Computed values

| crystal | symmetry | case | method | result | measured |
|---|---|---|---|---|---|
| monoclinic SnGa3Mn5Ti | Pm | - | r²SCAN+rVV10 | atomic volume 15.1 Å^3/atom | - |
| orthorhombic Ga4As3Bi | Pmm2 | +0.75% isotropic strain within the (001) plane | RPBE | mean density of states in a window of roughly ±0.2 eV centred on E_F 0.010 states/eV per atom | - |
| rhombohedral ScBi3O3F6 | R-3 | - | r²SCAN, of the electrons alone, at long wavelengths | real part of the refractive index 1.862; Δn 0.042 | - |
| orthorhombic Ni2TiScSi2 | Pmn2_1 | - | DFT-r2SCAN | bulk modulus 161 GPa | - |
| monoclinic PbCs | C2/c | - | DFT-PBE | mass density 5.28 g/cm^3; decomposition energy ΔE_d (compound minus competing phases) 9 meV per atom; E_coh per atom 2.08 eV atom⁻¹ | - |
| WMoAgAl5 | P4/mmm | - | PET-OMat-S (machine-learned potential) | bulk modulus 144 GPa | - |
| orthorhombic Rb2P3 | Fmmm | - | DFT-r2SCAN | total magnetic moment per atom 0.00 Bohr magnetons per atom | - |
| rhombohedral Cd2BaLi3P3 | R3m | - | DFT-HSE06 | theoretical direct band gap 1.49 eV | - |
| hexagonal close-packed Zn | - | - | DFT-PBE | atomic volume 15.3 Å^3/atom | volume = 15.21 Å³/atom (diffraction) |
| CeMnAsO | P4/nmm | - | DFT-r2SCAN | highest magnetic moment on any atom 3.83 μ_B; J_s 0.00 T | ordered moment = 3.32 μB (for Mn, 2 K, neutron powder diffraction) |
| tetragonal W2PbRaO8 | I-4 | - | DFT-r2SCAN | atomic volume 16.5 Å^3/atom | - |
| SrSn2P2 | R-3m | - | DFT-r2SCAN | mass density 4.90 g/cm^3; DOS at the Fermi level 0.02 per eV per atom | - |
| orthorhombic GaNaCs2As2 | Ibam | - | DFT-PBE | theoretical direct band gap 0.91 eV | - |
| Mg3SbBr3 | Pm-3m | - | DFT-HSE06 | theoretical band gap 1.69 eV | - |
| Cs2Rb7Br9 | Amm2 | - | r²SCAN+rVV10 | atomic volume 46.1 Å^3/atom | - |
| Hg2WTe2O8 | C2/c | - | DFT-HSE06 | atomic volume 24.7 Å^3/atom | - |
| zinc-blende CdTe | F-43m | - | PBE+D3 | theoretical band gap 0.75 eV | band gap = 1.5 eV (bulk) |
| rutile GeO2 | P4_2/mnm | - | DFT-PBE | total magnetic moment per atom 0.00 Bohr magnetons per atom | - |
| rhombohedral Mn2O3 | R3 | - | r²SCAN+U | theoretical band gap 0.00 eV | Mn2O3 (ζ, perovskite, P-1): band gap = 0.45 eV (direct) |
| monoclinic InBr3 | P2_1/c | - | r²SCAN+rVV10 | total magnetic moment per atom 0.00 Bohr magnetons per atom | - |
| Ca4In2N | Cmmm | - | linear response in PBEsol | electron-phonon coupling constant λ 0.22 | - |
| tetragonal VTiSi2 | P4/mmm | - | MACE-MPA-0 (machine-learned potential) | lowest optical phonon frequency at Γ (imaginary shown as negative) 26.12 1/cm | - |
| In4Ga2P3As3 | Cm | +5.4% shear strain between [001] and [010] | DFT-r2SCAN | theoretical smallest direct gap 0.536 eV | - |
| BaMo6S8 | R-3 | - | DFT-r2SCAN | mass density 5.34 g/cm^3; decomposition energy ΔE_d (compound minus competing phases) -7 meV per atom; E_coh per atom 5.03 eV atom⁻¹; DOS at the Fermi level 0.22 per eV per atom | - |
| La3Tl5 | Cmcm | - | DFT-PBE | mass density 9.72 g/cm^3; decomposition energy ΔE_d (compound minus competing phases) -38 meV per atom; E_coh per atom 3.26 eV atom⁻¹; DOS at the Fermi level 0.74 per eV per atom | - |
| BAsO4 | I-4 | on the lattice of BPO4 | PET-OMAD-S (machine-learned potential) | lowest optical phonon frequency at Γ (imaginary shown as negative) 228.9 1/cm | - |
| Cs2Mg4In2P3 | I4/mmm | - | DFT (LDA) | mass density 3.70 g/cm^3; DOS at the Fermi level 0.26 per eV per atom | - |
| D023 HfAl3 | I4/mmm | - | DFT-r2SCAN | mass density 6.39 g/cm^3; decomposition energy ΔE_d (compound minus competing phases) -55 meV per atom; E_coh per atom 4.72 eV atom⁻¹; DOS at the Fermi level 0.27 per eV per atom | density = 6.31 g/cm³ (X-ray) |
| BN | F-43m | -4.5% biaxial strain in the (001) plane | DFT-PBE | lowest optical phonon frequency at Γ (imaginary shown as negative) 1128 1/cm | - |
| TlAuI2 | P42/m | - | DFT-HSE06 | atomic volume 55.1 Å^3/atom | - |
| Si2P2O | Cmc21 | - | DFT-PBEsol | transverse sound velocity v_t of the polycrystalline aggregate 3.853 km/s; Debye temperature Θ_D from the average sound velocity 479.2 K | - |
| gamma-VH2 | Fm-3m | - | DFT-r2SCAN | mean density of states in a window of roughly ±0.2 eV centred on E_F 0.463 states/eV per atom; average v_F 3.501 10⁵ m/s | - |